DFT results

Formula & Space group & Case & Theory & Remark & Result & measured \\
\hline
L12 TiRh3 & - & - & HISS+SOC & - & lowest optical phonon at the zone centre (negative if imaginary) 174.3 cm⁻¹ & - \\
Li3 O6 Sb1 Zn2 & C2/m & - & r2SCAN meta-GGA & - & mean Bader charge (Li) 0.91 e; mean Bader charge (Zn) 1.32 e; mean Bader charge (Sb) 2.99 e; mean Bader charge (O) -1.39 e & - \\
Ag2 Al5 Mn9(001) slab & P4mm & - & r2SCAN meta-GGA & - & surface energy 1.17 J/m² & - \\
Co3 Fe3 Ga2 & Pmmm & - & r2SCAN meta-GGA & - & log moment slope with log volume 0.76; hydrostatic bulk modulus 171 GPa & - \\
monoclinic trirutile CrTa2O6 & - & - & r2SCAN+U & - & volume 11.6 Å³ per atom & volume 11.64 Å³/atom (diffraction) \\
Cu1 F6 Rb1 & R-3m & - & optB88-vdW & without LO-TO splitting & highest zone-center phonon frequency 590 cm⁻¹ & - \\
Ba1 S5 Sn2 & Pccn & at 300 kelvin & r2SCAN+rVV10 & - & lattice thermal conductivity (a) 2.5 W/(m K); lattice thermal conductivity (b) 1.6 W/(m K); lattice thermal conductivity (c) 0.87 W/(m K) & - \\
pyrite-type ZnS2 & - & geometry optimized with r2SCAN & G0W0@r2SCAN & - & calculated least direct gap 3.10 eV & - \\
IrTaO5 & P21/c & - & r2SCAN+rVV10 & - & volume 11.2 Å³ per atom & - \\
Mn3 Rh4 V1 & Pmmm & - & r2SCAN+SOC & - & orbital moments (spins along a, V) 0.004 μB; orbital moments (spins along b, V) 0.007 μB & - \\
Ba2GaAsO & P21/m & at 600 K & r2SCAN+rVV10 & - & lattice thermal conductivity 0.83 W/(m K); isotopically pure lattice thermal conductivity 0.83 W/(m K); lattice thermal conductivity in 100 nm grains 0.73 W/(m K); lattice thermal diffusivity 0.54 mm²/s; isochoric heat capacity 1.52 MJ/(m³ K); heat capacity weighted anharmonic linewidth percent of frequency 6.4 & - \\
MnS(100) with a cubic ZrO2(110) overlayer & - & - & r2SCAN+rVV10 with HSE06 band edges & - & valence offset (film less substrate) -2.21 eV; conduction offset (film less substrate) -0.0351 eV & - \\
O7 Sr2 Ta2 & Fd-3m & - & r2SCAN meta-GGA & - & mean Bader charge (Sr) 1.60 e; mean Bader charge (Ta) 3.06 e; mean Bader charge (O) -1.33 e & - \\
Ni1 Sn3 Sr1(100) slab & I4mm & outermost layer Ni1 Sn3 Sr1, subsurface Ni1 Sn3 Sr1 & r2SCAN meta-GGA & - & tensile surface stress averaged over directions 1.6 N/m & - \\
Zn4TeSe3 & R3m & at 300 K & r2SCAN+rVV10 & - & lattice thermal conductivity 12 W/(m K); isotopically pure lattice thermal conductivity 13 W/(m K); lattice thermal conductivity in 100 nm grains 5.8 W/(m K); lattice thermal diffusivity 7.2 mm²/s; isochoric heat capacity 1.66 MJ/(m³ K); heat capacity weighted anharmonic linewidth percent of frequency 1.0 & - \\
KYbSiS4 & P21 & - & rev-vdW-DF2 & - & calculated band gap 0.00 eV & KYbSiS4 (monoclinic): band gap 2.34 eV (single crystal) \\